DFT results

Formula & Space group & System & Theory & Remark & Result & lab value \\
\hline
cation-ordered rock-salt Li3NbO4(100)/cubic ZrOS(100) junction & - & - & r²SCAN+rVV10 with HSE06 band edges & - & E_v(Li3NbO4) - E_v(ZrOS) -1.91 eV; E_c(Li3NbO4) - E_c(ZrOS) 0.09 eV & - \\
Na2PdTeSe & Imm2 & - & vdW-DF-cx & - & density 4.82 g/cm3; energy relative to the most stable decomposition products 76 meV atom⁻¹ & - \\
CaGeO3 & C2/c & at 300 K & DFT (r2SCAN) & - & heat-carrier mean free path (median) 19 nm; median group speed of heat-conducting phonon modes 3.0 km/s; median lifetime of heat-carrying phonons 6.3 ps & - \\
orthorhombic NaSrPO4 & No. 62 & - & DFT (r2SCAN) & - & shortest P–O distance 1.54 Å; shortest Na–O distance 2.40 Å; shortest Sr–O distance 2.50 Å & - \\
MgRuCo2C & P4/mmm & -1.5% biaxial strain in the (001) plane & DFT-PBEsol & - & ε_⊥ (normal to the (001) plane) 0.595 % & - \\
tetragonal ordered Mg0.5Hg0.5Se & No. 115 & interstitial hydrogen, growth conditions giving the lowest defect formation energy & r²SCAN+rVV10 with HSE06 band edges & - & E_form (E_F at midgap) 1.06 eV & - \\
gray elemental selenium & - & - & rev-vdW-DF2 & doubtful: it relaxed to a cell whose proportions differ from the given one's by over 8% & elastic constant C33 92.70 GPa; elastic constant C44 33.74 GPa; isotropic Poisson ratio (VRH) 0.234 & C33 = 74.1 GPa, C44 = 14.9 GPa (hexagonal, single crystal, 300 K), Poisson's ratio = 0.27 (trigonal, isotropic value calculated from elastic data) \\
tetragonal AIS & No. 115 & - & DFT (r2SCAN) & - & minimum optical phonon frequency ω_min at the Γ point (imaginary modes negative) 38.95 cm⁻¹; lattice thermal conductivity (κ_xx + κ_yy + κ_zz)/3 at 300 K 1.588 W m-1 K-1; κ_lat ⊥ c at 300 K 1.882 W m-1 K-1; κ_L along the c axis at 300 K 1.000 W m-1 K-1; Tr(κ_L)/3 at 300 K with zero isotopic mass variance 1.595 W m-1 K-1 & - \\
trigonal Tm2O2(CN2) & No. 164 & - & DFT (r2SCAN) & 4f levels left out & hull distance 0.0 meV atom⁻¹; density 7.38 g/cm3 & - \\
triclinic C12H26N8O10Pt & No. 2 & - & r²SCAN+rVV10 & - & average electron effective mass 3.60 m_e & - \\
cubic ScRuIrSi & No. 216 & - & DFT (r2SCAN) & - & elastic tensor component C11 426 GPa; elastic tensor component C12 133 GPa; elastic tensor component C44 102 GPa & - \\
hcp dysprosium & No. 194 & - & DFT (LDA) & - & bulk modulus K 47 GPa & bulk modulus = 38.4 GPa (measurement temperature between 1 and 300 K) \\
rhombohedral SrPdAgZn & No. 160 & - & DFT (r2SCAN) & - & orbital-resolved DOS at E_F for Sr 4d (eV⁻¹ per Sr atom) 0.51; orbital-resolved DOS at E_F for Pd 4d (eV⁻¹ per Pd atom) 0.16; orbital-resolved DOS at E_F for Ag 4d (eV⁻¹ per Ag atom) 0.035; orbital-resolved DOS at E_F for Zn 3d (eV⁻¹ per Zn atom) 0.009 & - \\
Ti2CuGa2 & P4/mbm & - & DFT (r2SCAN) & - & orbital-resolved DOS at E_F for Ti 3d (eV⁻¹ per Ti atom) 0.80; orbital-resolved DOS at E_F for Cu 3d (eV⁻¹ per Cu atom) 0.10; orbital-resolved DOS at E_F for Ga 4s (eV⁻¹ per Ga atom) 0.011; orbital-resolved DOS at E_F for Ga 4p (eV⁻¹ per Ga atom) 0.15 & - \\
monoclinic YZrTe3 & No. 11 & - & r²SCAN+rVV10 & - & DOS(E_F) (with SOC) 0.13 per eV per atom & - \\
tetragonal Ga2TeS2 & No. 109 & - & hybrid DFT (HSE06) & - & computed minimum direct band gap 3.14 eV; computed band-gap energy (incl. SOC) 2.87 eV; computed smallest same-k valence-to-conduction gap with SOC 2.94 eV & - \\